Computed values

With PBEsol+DMFT, we obtain for a (010)-oriented surface of cobalt arsenide sulfide (CoAsS) (space group Pmn2_1) (4.5 Å thick) a γ of 6.975 mJ/(mol K²).

Calculations on Ti5TaRu4 (space group P4/mmm) with r²SCAN yield a hull distance of 16 meV/atom, a cohesive energy Ec of 6.32 eV per atom, a N(EF) of 0.48 per eV per atom, a band-structure Sommerfeld coefficient γ_band of 11.4 mJ/(mol K²), a density of 9.13 g cm⁻³ and an E_form (SOC) of -0.667 eV per atom.

Calculations on Sn0.56Si0.3In0.14O1.93 glass with r2SCAN+rVV10 (remark: a learned potential made the glass) yield a phonon entropy at 300 K of 2.23 k_B per atom and a zero-point energy of 78.5 meV/atom.

With r2SCAN+U, we obtain for CoIn2GeO6 (space group R3) a phonon contribution to the entropy (T = 50 K) of 10 J/(mol K), a phonon contribution to the entropy (T = 100 K) of 42 J/(mol K), a phonon contribution to the entropy (T = 200 K) of 119 J/(mol K), a phonon contribution to the entropy (T = 298 K) of 188 J/(mol K), a phonon contribution to the entropy (T = 600 K) of 338 J/(mol K) and a phonon contribution to the entropy (T = 1000 K) of 460 J/(mol K).

Calculations on Rb4HgBr7 (space group C2/m) with r2SCAN+rVV10 yield a hull distance of 78 meV/atom, a cohesive energy Ec of 2.62 eV per atom, a N(EF) of 0.05 per eV per atom, a band-structure Sommerfeld coefficient γ_band of 1.3 mJ/(mol K²), a density of 3.99 g cm⁻³ and an E_form (SOC) of -1.412 eV per atom.

Calculations on NiRuRh2 (space group P4/mmm) with r²SCAN yield a hull distance of 44 meV/atom, a cohesive energy Ec of 5.42 eV per atom, a N(EF) of 1.06 per eV per atom, a band-structure Sommerfeld coefficient γ_band of 9.96 mJ/(mol K²) and a density of 11.69 g cm⁻³.

With r²SCAN, we obtain for Sc2SbSe (space group Pmmn) a hull distance of 33 meV/atom, a cohesive energy Ec of 4.74 eV per atom, a N(EF) of 0.44 per eV per atom, a band-structure Sommerfeld coefficient γ_band of 4.12 mJ/(mol K²), a density of 5.16 g cm⁻³ and an E_form (SOC) of -1.460 eV per atom.

With PBEsol, we obtain for barium monosulfide (BaS) (space group P6_3/mmc) an entropy at 298.15 K of 77.90 J/(mol K). Measurements on BaS (Fm-3m) find a standard entropy of 78.2 J/(mol K) (298.15 K, evaluated compilation).

With PBEsol+DMFT, we obtain for ZrNi4In (space group F-43m) a γ of 18.114 mJ/(mol K²).

With r²SCAN, we obtain for Ta3SiN4 (space group Pm-3m) a hull distance of 782 meV/atom, a cohesive energy Ec of 6.49 eV per atom, a N(EF) of 0.37 per eV per atom, a band-structure Sommerfeld coefficient γ_band of 6.88 mJ/(mol K²), a density of 12.29 g cm⁻³ and an E_form (SOC) of -0.525 eV per atom.

With PBEsol+DMFT, we obtain for Co3IrAlGa3 (space group Pmmm) a γ of 14.840 mJ/(mol K²).

With PBEsol, we obtain for Mg2RuH6 (space group Fm-3m) a softest optical mode frequency at q = 0 (negative if unstable) of 184.2 cm⁻¹, a linear CTE α_avg (300 K) of 20.92 ppm/°C, a macroscopic Grüneisen parameter at 300 K of 1.901, a constant-pressure heat capacity (Cp) at 300 K of 119.16 J/(mol K) and an entropy at 298.15 K of 107.10 J/(mol K).

With PET-OMAD-S (machine-learned potential), we obtain for Y3PbC (space group Pm-3m) a softest optical mode frequency at q = 0 (negative if unstable) of 87.67 cm⁻¹, a linear CTE α_avg (300 K) of 11.21 ppm/°C, a macroscopic Grüneisen parameter at 300 K of 1.602, a constant-pressure heat capacity (Cp) at 300 K of 116.00 J/(mol K) and an entropy at 298.15 K of 174.00 J/(mol K).

With r2SCAN+U, we obtain for Sr2FeVO6 (space group P4/mmm) a hull distance of 96 meV/atom, a N(EF) of 0.10 per eV per atom, a band-structure Sommerfeld coefficient γ_band of 2.5 mJ/(mol K²) and a density of 5.39 g cm⁻³.

Calculations on TiTaAuC (space group R3m) with PBEsol+DMFT yield a γ of 2.976 mJ/(mol K²).

With PBEsol+DMFT, we obtain for MoZr2C3 (space group P3m1) a γ of 10.896 mJ/(mol K²).